Calculated properties

Crystal; Space group; Case; Method; Remark; Result; experiment
hafnium titanium telluride Hf2TiTe6; C2/m; -; r²SCAN+D3(BJ); -; "a 17.83 angstrom; length of lattice vector b 3.901 angstrom; lattice parameter c 8.285 angstrom; mass per unit volume 7.086 g cm⁻³; mean nearest-neighbour (NN) spacing 2.824 angstrom; cell angle beta (conventional cell) 107.9 degrees"; -
rubidium potassium lead fluoride RbK2Pb2F7; C2/m; -; hybrid DFT (HSE06); -; "calculated smallest direct band-gap energy Eg,dir 5.70 eV; calculated fundamental gap including spin–orbit effects 4.71 eV; calculated direct band gap with SOC 4.83 eV"; -
Cs2FeBrF6; I4/mmm; -; LDA+U; -; magnetic moment per atom 0.50 Bohr magnetons per atom; -
yttrium magnesium aluminum sulfide YMgAlS4; Imma; -; DFT (r2SCAN); -; "electron effective mass along the a axis 0.32 m0; b-axis electron effective mass 0.38 m0; electron effective mass along [001] 0.44 m0"; -
lithium ruthenium bromide Li2RuBr6; P-31m; -; r²SCAN+rVV10; -; separation of the two highest valence bands in the VBM spin channel 0.45 eV; -
Sr4Bi2O; I4mm; Se on Bi's site; derived from HSE06, and from a hydrogen-like model (on r²SCAN+rVV10's band mass), and from the study of a defect (r²SCAN+rVV10, against HSE06's band edges); -; ionized Se defect formation energy at EF = E_CBM 0.83 eV; -
Ge7S5SeTe; R3m; -; DFT (LDA); doubtful: it includes the strain energy of another functional's geometry; formation energy -0.29 eV/atom; -
In4S3Se3; C2; (1 0 0) face, slab thickness = 9.8 Å; TM; doubtful: it includes the strain energy of another functional's geometry; γ_surf 0.42 J m⁻²; -
Tl-Al-Ga compound Tl16AlGa; C2/m; -; DFT (r2SCAN); -; formation energy 0.08 eV/atom; -
Te2Br; Cm; -; r²SCAN+rVV10; -; splitting of the top two valence bands 0.31 eV; -
lanthanum tin selenide La2SnSe4; C2/m; fixed Y2SnSe4 cell; DFT (r2SCAN); -; "minimum optical phonon frequency ω_min at the Γ point (imaginary modes negative) 50.83 1/cm; average ε∞ 8.982; directionally averaged long-wavelength refractive index 2.997"; -
nickel cobalt germanide Ni2CoGe; P4/mmm; -; DFT (r2SCAN); -; "real part of the dielectric function at 633 nm -10; dielectric loss factor ε″ at 633 nm wavelength 32"; -
amorphous Ta57Ga31Hf12 oxide; -; -; r²SCAN+rVV10; a learned potential made the glass; "average Born effective charge of Ga 3.21 e; average Born effective charge of Hf 5.15 e; average Born effective charge of O -2.32 e; average Born effective charge of Ta 5.82 e"; -
Gd2SnAt2; P-3m1; -; r²SCAN+rVV10; -; "shortest Gd–Sn bond length 3.07 angstrom; shortest Gd–At bond length 3.28 angstrom"; -
GeSbTe3; R-3; -; r²SCAN + SOC; -; "valence-band spin splitting Δv 0.00 meV; k-linear spin-splitting coefficient of the valence band 0.00 eV Å; conduction-band spin splitting 0.00 meV; SOC-induced spin-splitting parameter α (conduction band) 0.00 eV Å"; -
lanthanum nickel rhodium antimonide La2NiRh3Sb4; P-4m2; -; DFT (r2SCAN); -; "shortest Rh–Sb bond length 2.61 angstrom; shortest Ni–Sb bond length 2.62 angstrom; shortest La–Ni bond length 3.38 angstrom"; -
Y2MgRhO6; R3; -; DFT (r2SCAN); -; "mean Bader atomic volume of yttrium 12.7 Å^3; mean Bader atomic volume of magnesium 4.4 Å^3; mean Bader atomic volume of rhodium 10.8 Å^3; mean Bader atomic volume of oxygen 12.8 Å^3"; -
scandium molybdenum oxide Sc6MoO12; R-3; N substitutional on O, 18f site at (0.03, 0.18, 0.88), most favorable growth conditions for the defect; r²SCAN with HSE06 band edges; further charges may be stable; defect formation energy E^f for a mid-gap Fermi level 2.97 eV; -
CoSn2I6; C2/m; -; DFT-PBEsol; -; magnetic moment per atom 0.33 Bohr magnetons per atom; -
tantalum tungsten boride TaWB2; Amm2; -; DFT (r2SCAN); -; B0 330 GPa; Ta0.5W0.5B (alloy, Cmcm): bulk modulus 337 GPa (radial X-ray diffraction in a diamond-anvil cell)
Hf2VFe3; R-3m; (10-11) surface, ending in half a plane of Fe over Hf; DFT (r2SCAN); -; E_vac − EF 3.19 eV; -
Ca8LaPd6; R-3; -; DFT (r2SCAN); -; "unsigned quadrupole coupling constant (QCC) of Pd 112 MHz; highest ν_NQR(Pd) 32.2 MHz"; -
CaPt2Zn2; I4/mmm; -; DFT (r2SCAN); -; "bandwidth of hyperbolic dispersion 0.00 eV; mean imaginary dielectric constant ε₂ due to interband transitions at wavelengths of 800 to 2500 nm 35"; -
Fr3PuO4(OH)2·3H2O; C2/c; -; r²SCAN+U; -; on-site magnetic moment m_Pu 0.97 Bohr magnetons; -
Heusler NbRu2Al; -; ε_[111] = +0.5%, uniaxial; hybrid DFT (HSE06); doubtful; calculated energy band gap 0.27 eV; -
thallium copper neptunium fluoride Tl2Cu3NpF12; R-3m; -; r²SCAN+U+rVV10; -; formation energy -2.42 eV/atom; -
Ag-Cu-In compound Ag2CuIn; I-4m2; -; DFT (r2SCAN); -; "absorptive part of the interband relative permittivity at 3 eV 9.3; absorptive part of the interband relative permittivity at 5 eV 3.8"; -
Hf-Ti-Ru compound HfTi2Ru; Immm; -; DFT (r2SCAN); -; "mean Bader effective charge QB of Hf 0.78 e; mean Bader effective charge QB of Ti 0.74 e; mean Bader effective charge QB of Ru -2.26 e"; -
potassium lithium uranium sulfide K3LiU2S6; C2/m; -; r²SCAN+rVV10; -; DOS at the Fermi level 0.18 per eV per atom; -
Ni-Rh-Pt compound NiRhPt; Cm; -; DFT (r2SCAN); -; "magnitude of the Ni spin magnetic moment with spin-orbit coupling 0.99 Bohr magnetons; magnitude of the Rh spin magnetic moment with spin-orbit coupling 0.69 Bohr magnetons; magnitude of the Pt spin magnetic moment with spin-orbit coupling 0.32 Bohr magnetons; total spin magnetic moment with spin-orbit coupling 1.90 μB per formula unit"; -
C10H15Br2Cl3O; P21; -; r²SCAN+rVV10; -; "EFG Vzz (O) -17.4 ×10²¹ V/m²; η of the EFG at O 0.93; unsigned quadrupole coupling constant (QCC) of O 10.8 MHz; highest ν_NQR(O) 2.89 MHz"; -
chloryl fluoride; Cc; -; r²SCAN+rVV10; -; formation energy -0.31 eV/atom; -